Computed values

monoclinic InAl2BN4 (space group P2/m, monoclinic)
functional: RPA@r2SCAN
formation enthalpy: -0.22 eV/atom

tetragonal Mn6AlGe (space group P4/mmm, tetragonal)
functional: r2SCAN
imaginary part of the interband dielectric function at 3 eV: 15
imaginary part of the interband dielectric function at 5 eV: 8.5

2H-elemental silicon, Cu interstitial (Cu_i)
functional: r2SCAN with HSE06 band edges
number of unpaired spins in charge state +1: 0.00
number of unpaired spins in charge state 0: 1

CsSn4O8 (space group I4/m), 119Sn Mössbauer spectrum
functional: r2SCAN
isomer shift at Sn nuclei (CaSnO3 or SnO2 standard): 0.70 mm/s
Sn quadrupole splitting: -0.55 mm/s
zz component of the Sn electric-field-gradient tensor in its principal axis system: 6.67 ×10²¹ V/m²
Sn quadrupolar asymmetry parameter η_Q: 0.12

MgPtGa4 (space group Cmcm)
functional: r2SCAN
real part of the dielectric constant at a wavelength of 633 nm: -6.2
ε_2 at 633 nm: 30

orthorhombic YPtGe2 (space group Immm, orthorhombic)
functional: r2SCAN
per-atom electron population of the occupied Y(4d) states: 2.1
normalized first moment of the occupied Y 4d projected density of states about E_F: -3.04 eV
per-atom electron population of the occupied Pt(5d) states: 8.9
normalized first moment of the occupied Pt 5d projected density of states about E_F: -4.44 eV
per-atom electron population of the occupied Ge(4s) states: 1.4
normalized first moment of the occupied Ge 4s projected density of states about E_F: -9.27 eV

a-Al21.8Si15.2O63
functional: r2SCAN with HSE06's shift
remark: a learned potential made the glass
calculated Tauc gap energy E_T: 6.141 eV
refractive index n at λ = 633 nm: 1.576

hexagonal SrRh6SiP3 (space group P-6m2, hexagonal)
functional: r2SCAN
imaginary part of the interband dielectric function at 3 eV: 15
imaginary part of the interband dielectric function at 5 eV: 8.4

Mg14ZnVO16 (space group P4/mmm)
functional: r2SCAN+U
volume per atom: 9.4 Å³ per atom

monoclinic ZnGa4Sn (space group C2/m, monoclinic)
functional: r2SCAN
reflectance at 450 nm: 83 %
reflectance at 550 nm: 82 %
reflectance at 633 nm: 82 %
reflectance at 650 nm: 82 %

rhombohedral IrCu3 (space group R-3m, rhombohedral)
functional: r2SCAN+SOC
DOS within ~0.2 eV of E_F: 0.518 states/eV per atom

monoclinic AsTe2 (space group C2/m, monoclinic)
functional: HSE06
calculated band gap E_g: 0.00 eV

triclinic YMo2Fe5Co5 (space group P-1, triclinic)
functional: r2SCAN
spontaneous magnetization: 1.35 T
spin polarization at the Fermi level: -22 %

monoclinic hafnium(IV) oxide, defect pair of Sc incorporated on the Hf sublattice and Al incorporated on the Hf sublattice (Sc_Hf–Al_Hf)
functional: r2SCAN
remark: the host may rearrange around Al_Hf–Sc_Hf(0)
E(0/-2) - E_VBM: 0.72 eV

cubic Sc4PdIn12 (space group Im-3m, cubic)
functional: r2SCAN
mean Bader atomic volume of scandium: 14.1 Å^3
mean Bader atomic volume of palladium: 20.8 Å^3
mean Bader atomic volume of indium: 25.7 Å^3

rhombohedral Ni3PtAl4 (space group R3, rhombohedral)
functional: r2SCAN
zz component of the Ni electric-field-gradient tensor in its principal axis system: 0.50 ×10²¹ V/m²
Ni quadrupolar asymmetry parameter η_Q: 0.78
Ni quadrupolar coupling constant C_Q (absolute value): 1.95 MHz
highest-frequency Ni NQR line: 1.07 MHz

monoclinic InGaAl2P2As2 (space group Cm, monoclinic)
functional: r2SCAN
volume per atom: 22.9 Å³ per atom

orthorhombic Zn2BeO3 (space group Imm2, orthorhombic)
functional: r2SCAN
remark: signs depend on the cell's orientation
purely electronic Pockels coefficient r51: -1.48 pm/V
purely electronic Pockels coefficient r13: -1.51 pm/V
purely electronic Pockels coefficient r23: 0.54 pm/V
purely electronic Pockels coefficient r42: 0.54 pm/V
purely electronic Pockels coefficient r33: -0.81 pm/V

monoclinic La3YFe4O12 (space group Pm, monoclinic)
functional: r2SCAN+U and HSE06
max. thickness-shear k²: 0.5 %
maximum effective transverse piezoelectric coefficient e_31,f: 0.40 C/m²
highest piezoelectric harvester figure of merit: 0.6 GPa

monoclinic MgZr4(PO4)6 (space group Pc, monoclinic)
functional: r2SCAN
energy separation between the two highest valence bands: 0.00 eV

monoclinic FeTaTe3 (space group P21/m, monoclinic), at 300 K
functional: r2SCAN+rVV10
κ_L along a in a single 100 nm grain: 0.82 W m-1 K-1
κ_L along b in a single 100 nm grain: 5.1 W m-1 K-1
c-axis κ_ph within one 100 nm crystallite: 2.6 W m-1 K-1

hexagonal Zr3RhFe2Al3 (space group P-62m, hexagonal)
functional: PBEsol+DMFT
largest persistent d-electron local moment in the paramagnet: 0.380 μ_B
max. instantaneous d moment: 1.815 μ_B
QP mass enhancement: 1.257

orthorhombic BeZnSnGeP4 (space group Ama2, orthorhombic)
functional: PET-MAD-S 1.6 (machine-learned potential)
polycrystalline transverse sound velocity: 3.424 km/s
elastic-constant Debye temperature T_D: 415.7 K

RbAgZrSe3 (space group P21/m)
functional: HSE06
calculated E_g^dir: 1.32 eV
calculated band gap with SOC: 1.19 eV

triclinic HfTi3O8 (space group P-1, triclinic)
functional: r2SCAN
phonon frequency ω of the mode with the highest Raman intensity: 169 1/cm
integrated intensity of the strongest Raman line as a percentage of the total: 14
absolute Raman efficiency of the dominant peak: 620 ×10⁻⁹ per cm per sr
summed Raman efficiency ΣS_i (all peaks): 4300 ×10⁻⁹ per cm per sr
average electronic contribution to the dielectric constant: 6.22

hexagonal UCo3B2 (space group P6/mmm, hexagonal)
functional: r2SCAN
volume per atom: 10.6 Å³ per atom
expt.: volume = 10.89 Å³/atom (diffraction)

La2Pt4AuGe3 (space group P-4m2)
functional: r2SCAN
shortest Pt–Ge distance: 2.41 Å
shortest Pt–Au distance: 2.66 Å
shortest La–Pt distance: 3.27 Å

YGa on ZnTe(001)
functional: r2SCAN
interface energy: -1.53 J/m²

monoclinic TlTiVCl6 (space group C2/c, monoclinic)
functional: r2SCAN+U+rVV10
zz component of the V electric-field-gradient tensor in its principal axis system: 0.43 ×10²¹ V/m²
V quadrupolar asymmetry parameter η_Q: 0.13
V quadrupolar coupling constant C_Q (absolute value): 0.544 MHz
highest-frequency V NQR line: 0.116 MHz

orthorhombic Nb2BN (space group Cmcm, orthorhombic)
functional: r2SCAN
per-atom electron population of the occupied Nb(4d) states: 3.8
normalized first moment of the occupied Nb 4d projected density of states about E_F: -3.47 eV
per-atom electron population of the occupied B(2p) states: 2.4
normalized first moment of the occupied B 2p projected density of states about E_F: -4.44 eV
per-atom electron population of the occupied N(2p) states: 4.1
normalized first moment of the occupied N 2p projected density of states about E_F: -5.65 eV

tetragonal Cd2SeS (space group P-4m2, tetragonal), S interstitial (S_i)
functional: r2SCAN+rVV10 with HSE06 band edges
zero-phonon line (ZPL) for electron capture at q = +1: 1.28 eV
reorganization energy for electron capture by the q = +1 defect: 0.44 eV
mean energy of the phonons coupled to electron capture by a center of charge +1: 29 meV
lower limit on the Huang–Rhys factor for electron capture by a center of charge +1: 15.3
classical CC-diagram barrier to nonradiative electron trapping by a defect of charge +1: 0.40 eV
PL band maximum ħω_max for radiative capture of a CBM electron in charge state +1: 0.84 eV

Cs3Au2I7 (space group I4/mmm)
functional: r2SCAN+rVV10
mean Bader atomic volume of cesium: 39.6 Å^3
mean Bader atomic volume of gold: 21.7 Å^3
mean Bader atomic volume of iodine: 45.6 Å^3